Calculated properties

1. V5Mo3 (Pmm2): r²SCAN density ρ 8.011 g/cm³, mean nearest-neighbour distance 2.616 Å, a 3.043 Å, length of lattice vector b 6.083 Å, lattice constant c 6.076 Å, mean radius of the first coordination shell around the vanadium site 2.800 Å
2. Mg3Ni (P42/mnm): r²SCAN maximum ρλ over the transport axes 18.6 ×10⁻¹⁶ Ω m²
3. Fe7Al8 (P4/mmm, tetragonal): GGA-PBEsol G-modulus 92 GPa, E 232 GPa
4. Ti2Pt2Co3Cu (Pm, monoclinic): GGA-PBEsol E_f -0.45 eV/atom
5. K2NaPuF6 (P2_1/c, monoclinic): r²SCAN+U mean net atomic charge of K from Bader analysis 0.89 e, mean net atomic charge of Na from Bader analysis 0.91 e, mean net atomic charge of Pu from Bader analysis 2.26 e, mean net atomic charge of F from Bader analysis -0.83 e
6. NaAg3TiS4 (P-43m, cubic): r²SCAN + spin-orbit coupling ΔSO 0.073 eV, spin-orbit-induced spin splitting in the valence band 0.00 meV, SOC-induced conduction-band spin splitting 0.00 meV
7. CaSnSe2 (R-3m, rhombohedral): r²SCAN+rVV10 dNN(Ca–Se) 2.96 Å, dNN(Sn–Se) 3.02 Å
8. CdSe (P6_3mc, hexagonal): r²SCAN+rVV10 shifted to the HSE06 gap refractive index for 589 nm light polarised normal to the c axis 2.67, refractive index for 589 nm light polarised parallel to the c-axis 2.68; vs measured: CdSe (hexagonal, 6mm, P63mc): refractive index 2.5059 (single crystal, at 1529.5 nm, along c); CdSe (hexagonal, P63mc): refractive index 2.452 (single crystal, at 3390 nm, in the basal plane)
9. Ni(NO3)2 (P2_1/c, monoclinic): r²SCAN+U+rVV10 atomic volume 10.2 A^3/atom; vs measured: Ni(NO3)2 (Pa-3): volume 10.85 Å³/atom (diffraction)
10. monoclinic Cu2GeS3: HSE (remark: doubtful: it includes the strain energy of another functional's geometry) relative energy vs. Imm2 ordering -5.088 meV/atom
11. Mg3RuRh2Sn3 (P-62m, hexagonal): r²SCAN occupation n_4d per Ru atom 7.7, barycentre of the filled part of the Ru 4d band referenced to the Fermi energy -2.26 eV, occupation n_4d per Rh atom 8.7, barycentre of the filled part of the Rh 4d band referenced to the Fermi energy -2.15 eV, occupation n_5s per Sn atom 1.5, barycentre of the filled part of the Sn 5s band referenced to the Fermi energy -7.89 eV
12. Mg5Sn4Bi (P4/mmm, tetragonal): r²SCAN principal component of the electric field gradient at the bismuth site -36.3 ×10²¹ V/m², EFG asymmetry parameter η at the Bi site 0.00, size of the Bi NMR quadrupolar coupling CQ 371 MHz, frequency of the uppermost Bi NQR line 61.8 MHz
13. Na2CeScCl8 (P2/m, monoclinic): r²SCAN+U shifted to the HSE06 gap zero-frequency electronic refractive index 1.65, optical permittivity ε_opt 2.74, refractive index at 589 nm 1.68, long-wavelength birefringence 0.071, birefringence at 589 nm 0.078, constringence 46
14. Co2GaAl (Fm-3m, cubic): r²SCAN mean net atomic charge of Co from Bader analysis -1.09 e, mean net atomic charge of Ga from Bader analysis 0.18 e, mean net atomic charge of Al from Bader analysis 2.00 e
15. NaSrAs (F-43m, cubic), with the lattice vectors of NaSrP: rMGGAC calculated smallest direct gap 2.354 eV
16. dolomite-type MgCdC2O6, uniaxial ε_[11-20] = -4.5%, ε⊥ = 0: r²SCAN (remark: doubtful) directionally averaged hole effective mass (harmonic mean) 2.341 m0